Calculated properties

At the SevenNet-l3i5+D3(BJ) (machine-learned potential) level, a 2D slab of Al2TeSe in #160 (2L) shows a cleaving energy of 0.24 J/m2.
At the DFT (r2SCAN) level, Na4CuMn5O10 in #2 shows a maximum local magnetic moment of 3.30 Bohr magnetons and a FM stabilisation energy against the most favourable competing order of -68 meV per magnetic atom.
At the DFT (PBE) level, D023-ZrGa3 shows an electronic density of states near the Fermi level (within about 0.2 eV) of 0.257 states/eV per atom.
At the DFT (r2SCAN) level, OsAsTe in Fdd2 shows a theoretical density of 10.79 g/cm³ and a cohesive energy (E_coh) of 4.67 eV/atom. In experiments on OsAsTe (arsenopyrite type, P21/c), the density is 10.99 g/cm³ (298 K, X-ray density).
According to a calculation of effective masses (r2SCAN on HSE06+D3's structure, without spin-orbit coupling), TlOCl in Pmmn has an avg. mh* of 2.15 m_e, an electron effective mass for density of states calculations of 0.27 m_e, a minimum directional electron effective mass of 0.24 m_e, a maximum directional electron effective mass of 0.34 m_e, a CB to CB+1 separation ΔE at the CBM k-point of 2.56 eV and a hole density-of-states effective mass of 6.82 m_e.
According to DFT (PBEsol), AgCo2AlO4 in #12 has a theoretical density of 6.342 g/cm³, an average nearest-neighbor distance of 1.919 Å, a length of lattice vector a of 12.05 Å, a lattice constant b of 2.848 Å, a length of lattice vector c of 4.877 Å and an angle between the a and c axes of the conventional cell of 98.00 degrees.
According to DFT (r2SCAN), Si15N19 in C2/m has an electron effective mass for density of states calculations of 1.87 m_e, a minimum directional electron effective mass of 0.85 m_e, a CB to CB+1 separation ΔE at the CBM k-point of 0.25 eV, a hole density-of-states effective mass of 2.15 m_e, a minimum eigenvalue of the hole effective-mass tensor of 0.44 m_e and an energy separation between the highest and second-highest valence bands at the VBM k-point of 0.71 eV.
At the HSE06 with spin-orbit coupling level, La2BiH3 in #164 shows a calculated E_gap of 0.76 eV.
At the r2SCAN+U level, CdCl2-type NiCl2 in R-3m shows a maximum local magnetic moment of 1.67 Bohr magnetons, a μ0M of 0.00 T and a FM stabilisation energy against the most favourable competing order of -1 meV per magnetic atom. In experiments on it, the ordered moment is 2.11 μB (CdCl2 type, for Ni).
According to DFT (PBEsol), the (010) face of rammelsbergite (NiAs2) (film thickness 8.6 Å) has a surface energy γ of 1.13 J/m2.
At the DFT (r2SCAN) level, rock-salt HfN in #225 ([110] axis strained by +1.6%, remaining dimensions unchanged) shows an electronic density of states near the Fermi level (within about 0.2 eV) of 0.302 states/eV per atom, an average band velocity magnitude at EF of 10.91 10⁵ m/s, a Drude plasma energy ħω_p averaged over directions of 9.212 eV, a ⟨ρλ⟩ (orientational average) of 6.627 10⁻¹⁶ Ω m², an E_strained − E_unstrained of 4.444 meV per atom and a uniaxial normal stress (compression negative) of 7.414 GPa. In experiments on HfN (Fm-3m), the plasma energy is 8.09 eV (film, 295 K, Drude-Lorentz fit to published optical spectra).
At the DFT (PBEsol) level, CdZnS2 in P-4m2 (+2.4% biaxial strain in the (001) plane, other dimensions held) shows an average nearest-neighbor distance of 2.419 Å, a shortest Cd nearest-neighbour distance of 2.544 Å and a maximum first-shell bond length around cadmium of 2.544 Å.
At the DFT (PBE) level, YSc5Ni2 in P21/m shows an average volume per atom of 21.6 Å³ per atom.
According to DFT-LDA, a 2D slab of AlCl3 in #12 (3L) has a cleaving energy of 0.21 J/m2.
At the HSE06 with charge correction level, Ba in 30 nm of Ga24In12N36 shows a transition level referenced to the VBM of 1.072 eV.
According to DFT (r2SCAN), LaThN2 (100) in #141 has an electron work function of 1.84 eV.
According to GW (G0W0 from PBE), MgO ((111) biaxial strain, ε = +1%) has a calculated E_gap of 6.91 eV. In the lab, unstrained MgO (Fm-3m) shows a band gap of 7.8 eV.
According to r2SCAN+rVV10, Bi3O3SF in Cmc21 has a theoretical density of 9.21 g/cm³ and a cohesive energy (E_coh) of 3.94 eV/atom.
According to r2SCAN+rVV10, Li2MgPH in #127 has a theoretical density of 1.89 g/cm³ and a cohesive energy (E_coh) of 2.82 eV/atom.
According to r2SCAN+U, Ba2MnTcO6 in #194 has a maximum local magnetic moment of 2.53 Bohr magnetons and a μ0M of 0.00 T.
At the DFT (PBE) level, VCoSb in F-43m shows a maximum local magnetic moment of 1.08 Bohr magnetons, a μ0M of 0.24 T, an absolute value of the spin polarization at EF of 100 % and a FM stabilisation energy against the most favourable competing order of 46 meV per magnetic atom. Measurements on it find a saturation moment per atom of 0.06 μB (C1b, annealed at 850 C, weak itinerant ferromagnet, static magnetization).
At the optB86b-vdW level, Na2PdS2 in #36 shows a theoretical density of 3.62 g/cm³ and an energy relative to competing phases of -27 meV per atom.
According to DFT (r2SCAN), NaMn2O4 in R-3m has an average volume per atom of 10.9 Å³ per atom.
At the DFT (r2SCAN) level, HfGeTe in #129 shows a theoretical density of 8.83 g/cm³, an energy relative to competing phases of -23 meV per atom, a cohesive energy (E_coh) of 4.93 eV/atom and a density of states at the Fermi energy of 0.20 per eV per atom. Experiment gives it a density of 9.88 g/cm³ (tetragonal, X-ray density).